DFT results

r²SCAN predicts that La2Mn3IrSi4 (space group P-4m2) has a mean atomic volume of 18.2 A^3/atom.
PBEsol gives Ag₃CoAl₄ (space group P4/mmm) a mean atomic volume of 14.8 A^3/atom.
PET-OMat-S (machine-learned potential) gives ordered Fe₃Ga₀.₅In₀.₅ (space group P4/mmm) a mean atomic volume of 13.0 A^3/atom.
r2SCAN+SOC gives CaLaZnCu (space group P3m1) a mean atomic volume of 26.2 A^3/atom.
PET-OMAD-S (machine-learned potential) gives rock-salt SrS (space group Fm-3m) (+1.6% uniaxial strain along [111]) a mean atomic volume of 26.8 A^3/atom. In the lab, unstrained SrS (Fm-3m) shows a volume of 27.14 Å³/atom (diffraction).
r2SCAN+rVV10 predicts that PdGeSe₃ (space group C2/m) has a mean atomic volume of 24.4 A^3/atom.
r²SCAN predicts that MgTaCo₄Ga₂ (space group P4/mmm) (uniaxial strain ε = +1.5% along [110]) has a mean atomic volume of 12.6 A^3/atom.
r²SCAN predicts that Ba₂SrBiO₆ (space group P2₁/c) has a mean atomic volume of 17.3 A^3/atom.
r2SCAN+D4 gives Li₉B₁₀C₁₀ (space group R3̄m) a mean atomic volume of 7.6 A^3/atom.
r2SCAN+D4 gives YNiSb (space group F4̄3m) a mean atomic volume of 20.9 A^3/atom. In the lab, it shows a volume of 20.96 Å³/atom (diffraction).
MACE-MPA-0 (machine-learned potential) gives LiZrPtIn (space group F4̄3m) ((001) plane strained biaxially by +1%) a mean atomic volume of 17.6 A^3/atom.
r²SCAN predicts that Ag2CdSnSe4 (space group Pc) has a mean atomic volume of 28.1 A^3/atom.
r²SCAN gives VFeSi₂ (space group Immm) a mean atomic volume of 12.1 A^3/atom.
PBEsol gives LiHSe (space group Cc) a mean atomic volume of 17.5 A^3/atom.
r2SCAN+U predicts that Li₅Fe₃Ti₂O₁₀ (space group P1̄) has a mean atomic volume of 9.3 A^3/atom.
SevenNet-l3i5 (machine-learned potential) predicts that Al4Sb3Se (space group Pmm2) has a mean atomic volume of 23.1 A^3/atom.
r²SCAN gives Mo₆Fe₇ (space group R3̄m) a mean atomic volume of 13.3 A^3/atom.
r²SCAN gives CoGa₃ (space group P4₂/mnm) a mean atomic volume of 15.3 A^3/atom. When CoGa3 (P42/mnm) is measured, the volume is 15.64 Å³/atom (diffraction).
r2SCAN+rVV10 predicts that NaLi(N3)2 (space group Pnma) has a mean atomic volume of 13.0 A^3/atom.
r²SCAN gives Zr₅H₈ (space group I4/m) a mean atomic volume of 10.5 A^3/atom.
r²SCAN gives TiInB (space group Cmcm) a mean atomic volume of 15.3 A^3/atom.
r2SCAN+rVV10 predicts that TeO2 (space group Fdd2) has a mean atomic volume of 15.3 A^3/atom. When TeO2 (P41212) is measured, the volume is 14.66 Å³/atom (diffraction).
r²SCAN gives LaY₂In (space group Immm) a mean atomic volume of 32.0 A^3/atom.
r2SCAN+rVV10 gives Cs₃La₂DySe₆ (space group C2/m) a mean atomic volume of 34.4 A^3/atom.
PBEsol gives NiCo₂SiGe (space group P6̄m2) (at a pressure of 12 GPa) a mean atomic volume of 11.3 A^3/atom.
PBEsol predicts that In₃Ga₃PSb₅ (space group Pm) (uniaxial strain ε = +1.6% along [001]) has a mean atomic volume of 30.2 A^3/atom.
r²SCAN gives Zn₃Se₂Te (space group P3m1) a mean atomic volume of 24.6 A^3/atom.
PBEsol predicts that SnPbSi2O8 (space group P2/m) has a mean atomic volume of 10.3 A^3/atom.
r2SCANh gives CsCuS6 (space group P-1) a mean atomic volume of 26.2 A^3/atom. Experimentally, it has a volume of 25.24 Å³/atom (diffraction).
r²SCAN predicts that Co₄In₃Sn₂Sb (space group P3m1) has a mean atomic volume of 18.4 A^3/atom.
HSE06 gives Cs₂LiBiI₆ (space group Fm3̄m) a mean atomic volume of 44.5 A^3/atom.
PBEsol gives Nb₅V₂ (space group I4/mmm) ((001) plane strained biaxially by -1.2%) a mean atomic volume of 16.0 A^3/atom.